compound & symmetry & system & theory & remark & result & experiment \\
\hline
KEuPSe4 & Pnma & - & r2SCAN+rVV10 & - & energy separation to the next valence band of the same spin 0.00 eV; energy spacing ΔE between the α- and β-spin valence-band tops 1.77 eV & - \\
tetragonal Zr$_{5}$In$_{2}$Cd & I4/mmm & - & PET-OMat-S (machine-learned potential) & - & enthalpy of formation -0.20 eV per atom & - \\
triclinic Pu$_{2}$Cl$_{8}$F & P$\bar{1}$ & - & HSE06 & - & calculated E$_{g}$^dir 1.94 eV & - \\
ZnCdSe (Zn fraction 0.25)/ZnSeTe (Te fraction 0.75), (001) orientation, at the in-plane lattice constant of Zn$_{0.25}$Cd$_{0.75}$Se & - & - & HSE06+SOC & - & barrier height for electrons going from Zn$_{0.25}$Cd$_{0.75}$Se to ZnSe$_{0.25}$Te$_{0.75}$ 1.00 eV; barrier height for holes going from Zn$_{0.25}$Cd$_{0.75}$Se to ZnSe$_{0.25}$Te$_{0.75}$ -0.694 eV; calculated band gap E$_{g}$ of Zn$_{0.25}$Cd$_{0.75}$Se 1.54 eV; calculated band gap E$_{g}$ of ZnSe$_{0.25}$Te$_{0.75}$ 1.84 eV & - \\
V2MoWO10 & P-4 & - & r2SCAN+D3(BJ) & not the ground state & highest Γ-point phonon frequency of the simulation cell 1007 cm^-1; largest on-site spin moment 0.735 μ_B; mixing energy relative to VMoO$_{5}$ and VWO$_{5}$ in the P4/n structure 0.164 meV/atom & - \\
monoclinic Ti$_{2}$ZrMoS$_{8}$ & P2/m & lattice fixed to that of Ti$_{2}$ZrMoSe$_{8}$ & r2SCAN+rVV10 & - & net spin moment 0.17 μB per atom & - \\
tetragonal MgRuGe & I4mm & - & r2SCAN & - & L* (CIELAB colour) 75; CIE 1976 a* coordinate -2; CIELAB yellow-blue coordinate b* -3; C* 4 & - \\
ilmenite-type MnGeO3 & R-3 & (10-11) surface, ending in O over Ge & r2SCAN+U & - & surface LUMO depth below the bulk conduction band minimum 0.17 eV; mean in-plane tensile surface stress 0.5 N/m & - \\
InAlSe3 & Cmc21 & - & r2SCAN+rVV10 & - & m*$_{e}$ (∥ layers) 0.23 m₀; electron effective mass for density of states calculations 0.22 m₀; effective density of states in the conduction band at 300 K 2.6e+18 cm⁻³; gap to the next-higher conduction band 0.99 eV; hole effective mass 1.1 m₀; hole effective mass parallel to the layers 1.6 m₀ & - \\
hexagonal Zr$_{4}$GaSnN$_{2}$ & P$\bar{6}$m2 & - & r2SCAN & - & single-crystal elastic constant C11 255 GPa; single-crystal elastic constant C12 87.0 GPa; single-crystal elastic constant C13 108 GPa; single-crystal elastic constant C33 255 GPa; single-crystal elastic constant C44 102 GPa & - \\
tetragonal Sc$_{5}$SiS$_{4}$ & I4/m & - & r2SCAN & - & K$_{0}$ 98 GPa & - \\
monoclinic Mg$_{2}$Cd$_{3}$ZnO$_{6}$ & C2 & - & r2SCAN+D3(BJ) & - & mean atomic volume 16.8 Å3/atom & - \\
Tm/β-Ga$_{2}$O$_{3}$(100) & - & - & r2SCAN with HSE06 band edges & this method failed its lab check; 4f levels left out & n-type SBH -0.12 eV; p-type SBH 4.31 eV & - \\
tetragonal BiOCl & P4/nmm & (001) surface & r2SCAN+rVV10 & - & E$_{vac}$ − E$_{VBM}$ 7.77 eV & - \\
Cs2Y2MgCdSe6 & Amm2 & on the lattice of Cs2Y2MgZnSe6 & PBEsol & - & minimum optical phonon frequency ω$_{min}$ at the Γ point (imaginary modes negative) 35.24 cm^-1; one-third of the trace of the high-frequency dielectric tensor 5.552; n$_{∞}$ (orientational average) 2.356 & - \\
monoclinic iron(III) niobate & P2/c & - & GW (G0W0 from r2SCAN) & - & calculated band gap E$_{g}$ 2.96 eV & optical gap 2.04 eV (monoclinic, powder, diffuse reflectance) \\
monoclinic C$_{15}$H$_{18}$N$_{2}$O$_{3}$ & P2$_{1}$ & - & r2SCAN+rVV10 & - & enthalpy of formation -0.25 eV per atom & - \\
tetragonal Au$_{6}$SnSb & I4/mmm & - & r2SCAN & - & hyperbolic bandwidth 0.00 eV; average interband ε₂ between 800 and 2500 nm 58 & - \\
orthorhombic ScHfNi$_{2}$Ga$_{4}$ & Amm2 & - & r2SCAN & - & average net Bader charge per Sc atom 1.55 e; average net Bader charge per Hf atom 1.54 e; average net Bader charge per Ni atom -0.90 e; average net Bader charge per Ga atom -0.32 e & - \\
ScTiCoIn & P4mm & - & PBEsol & - & ρ 6.543 g/cm^3; nearest-neighbor distance averaged over all atoms 2.672 Å; unit-cell edge length a 3.071 Å; cell length c 7.172 Å; ⟨d$_{NN}$⟩ (Sc site, 13-fold coordination) 2.989 Å & - \\
rhombohedral Sc$_{2}$GeN & R$\bar{3}$m & neutral vacancy on the Ge sublattice (V$_\text{Ge}$), supercell size: 28 atoms, reference: pure elements & LDA & doubtful: it includes the strain energy of another functional's geometry & E$_{f}$ 2.17 eV & - \\
bcc neodymium & Im$\bar{3}$m & - & r2SCAN & - & Im ε$_{inter}$ at ħω = 0.5 eV 83; Im ε$_{inter}$ at ħω = 0.75 eV 62; Im ε$_{inter}$ at ħω = 1 eV 25; Im ε$_{inter}$ at ħω = 1.25 eV 19; Im ε$_{inter}$ at ħω = 1.5 eV 16; Im ε$_{inter}$ at ħω = 2 eV 14 & - \\
trigonal Ca$_{5}$Ta$_{4}$O$_{15}$ & P$\bar{3}$c1 & - & r2SCAN & - & ratio of bulk to shear moduli (K/G) 2.10; longitudinal acoustic velocity 6.28 km/s; speed of sound (transverse waves) 3.39 km/s; average speed of sound 3.78 km/s; Θ$_{D}$ 484 K; κ$_{min}$ 1.3 W m-1 K-1 & - \\
monoclinic NbP$_{3}$O$_{9}$ & Cc & - & r2SCAN & - & hull distance 76 meV/atom; atomization energy per atom 5.55 eV per atom; ρ 3.10 g/cm^3 & - \\
trigonal Rb$_{3}$ClI$_{2}$ & P$\bar{3}$m1 & - & HSE06 & - & calculated minimum direct band gap 4.777 eV & - \\
cubic LaYAuZn & F$\bar{4}$3m & - & AM05 & - & minimum optical phonon frequency ω$_{min}$ at the Γ point (imaginary modes negative) 57.55 cm^-1 & - \\
monoclinic manganese(IV) selenite & P2$_{1}$/c & - & r2SCAN+U & - & Mn 3d PDOS per atom integrated over occupied states 4.8; occupied Mn 3d band center relative to the valence band maximum -3.92 eV; Se 4p PDOS per atom integrated over occupied states 2.0; occupied Se 4p band center relative to the valence band maximum -4.69 eV; O 2p PDOS per atom integrated over occupied states 4.8; occupied O 2p band center relative to the valence band maximum -2.75 eV & - \\
orthorhombic CsGdCdSe$_{3}$ & Cmcm & - & PBEsol & - & mean atomic volume 31.0 Å3/atom & volume 31.48 Å³/atom (153 K, diffraction) \\
monoclinic Zr$_{4}$N$_{3}$ & C2/m & - & r2SCAN & - & average net Bader charge per Zr atom 1.49 e; average net Bader charge per N atom -1.99 e & - \\
Zr$_{68}$Si$_{32}$ amorphous alloy & - & - & r2SCAN & a learned potential made the glass & mass density 5.851 g/cm^3; average CN 11.88; average bond length d$_{avg}$ 3.061 Å; formation energy -0.523 eV per atom & - \\
monoclinic Sr$_{2}$NiTeO$_{6}$ & P2$_{1}$/c & - & r2SCAN+U & - & net spin moment 0.00 μB per atom & - \\
monoclinic ferric titanate & C2/m & - & LDA+U, by the generalised Bloch theorem & - & pitch length of the magnetic spiral calculated with the generalized Bloch theorem 8 Å & - \\